{"formula": "N2H10CdC6Cl4 (P21/c, 46 atoms per cell, 296 K, diffraction)", "source": "experimental", "volume of the conventional unit cell": "564.1 Å³, or 12.26 Å³ per atom"}
{"formula": "BaBAsF10 (Pnma, Z = 4, single crystal, 200 K, single-crystal X-ray diffraction)", "source": "experimental", "volume of the conventional unit cell": "779.3 Å³, or 14.99 Å³ per atom"}
{"formula": "C6H5ClNO2 (C2, Z = 4, 173 K, diffraction)", "source": "experimental", "volume of the conventional unit cell": "663.4 Å³, or 11.06 Å³ per atom"}
{"formula": "SbPS4 (P-1, Z = 12, 293 K, diffraction)", "source": "experimental", "volume of the conventional unit cell": "1841 Å³, or 25.58 Å³ per atom"}
{"formula": "NdBrO (P4/nmm, Z = 2, diffraction)", "source": "experimental", "volume of the conventional unit cell": "122.9 Å³, or 20.49 Å³ per atom"}
{"formula": "Cr (γ, α-Mn type, I-43m, 58 atoms per cell, X-ray diffraction)", "source": "experimental", "volume of the conventional unit cell": "662.4 Å³, or 11.42 Å³ per atom"}
{"formula": "TePb (Fm-3m, Z = 4, diffraction)", "source": "experimental", "volume of the conventional unit cell": "271.2 Å³, or 33.90 Å³ per atom"}
{"formula": "Cu2ZnGeSe4 (I-4, Z = 2, 295 K, neutron powder Rietveld refinement)", "source": "experimental", "volume of the conventional unit cell": "347.4 Å³, or 21.71 Å³ per atom"}
{"formula": "ZrB12 (cubic UB12-type, Fm-3m, Z = 4, single crystal, 293 K, single-crystal XRD)", "source": "experimental", "volume of the conventional unit cell": "405.6 Å³, or 7.80 Å³ per atom"}
{"formula": "MgIn2S4 (alloy, Fd-3m, Z = 8)", "source": "experimental", "volume of the conventional unit cell": "1221 Å³, or 21.80 Å³ per atom"}
{"formula": "ZrB2 (C32, P6/mmm, 3 atoms per cell)", "source": "experimental", "volume of the conventional unit cell": "30.72 Å³, or 10.24 Å³ per atom"}
{"formula": "CoFeCrGe (F-43m, Z = 4, polycrystal, XRD)", "source": "experimental", "volume of the conventional unit cell": "192.2 Å³, or 12.01 Å³ per atom"}